RbPdCrF6 [F-43m], double counting: following, kelvin: 600 / PBEsol+DMFT at 600 K / magnetic-ion contribution to the states at the poorer edge of the DMFT gap (0 if there is no gap or a wide band sets it): 30 %
lutetium oxide iodide (LuOI) [No. 12] / r2SCAN+D4 / E_hull (compound itself excluded from the hull): -82 meV per atom
Ca5IrZn4 [P-1] / r²SCAN / E_form: -0.3 eV/atom
ScTaTcCo [F-43m] / r²SCAN / mass density: 10.28 g/cm³ / E_hull (compound itself excluded from the hull): 105 meV per atom / E_coh: 6.08 eV/atom / density of states at the Fermi level: 0.33 per eV per atom
Co2Ag15O3 [No. 164] / r²SCAN / E_form: -0.3 eV/atom
Hg2SiTe4 [No. 82] / evGW0 / calculated electronic band gap: 1.4 eV
Ca3Al2As4 [No. 15] / diffusion Monte Carlo on cohesion (with LDA's fixed nodes, against r2SCAN) / diffusion Monte Carlo correction to the cohesive energy: -0.18 eV/atom
zinc blende ZnSe / GGA-PBEsol / volume: 22 Å³ per atom [expt.: volume 22.55 Å³/atom (diffraction)]
TiTa2W3 [P2/m], +2.4% biaxial strain in the (100) plane / EAM (force field) / E_strained − E_unstrained: 24.04 meV per atom / mean biaxial stress (tension positive): 9.318 GPa
ReCu3Al2 [No. 129] / r2SCAN+rVV10 / mass density: 9.43 g/cm³ / E_hull (compound itself excluded from the hull): 9 meV per atom / E_coh: 4.89 eV/atom / density of states at the Fermi level: 0.25 per eV per atom
ScRh3B [No. 221] / GGA-PBEsol / density of states within about 0.2 eV of the Fermi energy: 0.627 states/eV per atom / isotropic shear modulus μ (Hill approximation): 109.2 GPa / polycrystalline Young's modulus (Hill): 280.9 GPa / elastic stiffness coefficient c11: 434.2 GPa / elastic stiffness coefficient c12: 110.8 GPa / elastic stiffness coefficient c44: 83.62 GPa
Ba3BiI3 [No. 221] / GGA-PBE / volume: 51 Å³ per atom
B1 lead monoselenide / GGA-PBE / isotropic shear modulus μ (Hill approximation): 26.65 GPa / polycrystalline Young's modulus (Hill): 67.18 GPa / elastic stiffness coefficient c11: 113.5 GPa / elastic stiffness coefficient c12: 13.31 GPa / elastic stiffness coefficient c44: 16.97 GPa / isotropic Poisson ratio (VRH): 0.260 [expt.: shear modulus 26.2 GPa (isotropic average of measured elastic constants), Young's modulus 64.3 GPa (polycrystal, resonant ultrasound spectroscopy), C11 124 GPa (300 K), C12 19.8 GPa (rock salt, 195.8 K), C44 15.9 GPa (rock salt, 298 K), Poisson's ratio 0.27 (polycrystal)]
KB2F7 [No. 8] / r2SCAN+rVV10 / E_form: -3.1 eV/atom
ScAgSn [No. 216] / DFT-LDA / volume: 21 Å³ per atom [expt.: ScAgSn (P-62m): volume 20.94 Å³/atom (293 K, diffraction)]
stishovite (silicon(IV) oxide) / r²SCAN / highest hole effective mass in any crystal direction: 1.83 m₀ / energy separation to the next band at the valence band maximum: 0.88 eV / smallest splitting between the lowest and next conduction bands near the conduction band minimum: 1.11 eV / smallest separation ΔE_min to the next band for near-edge hole states: 0.80 eV / splitting between the spin-up and spin-down conduction band minima: 0.00 eV / abs(Ev↑ − Ev↓): 0.00 eV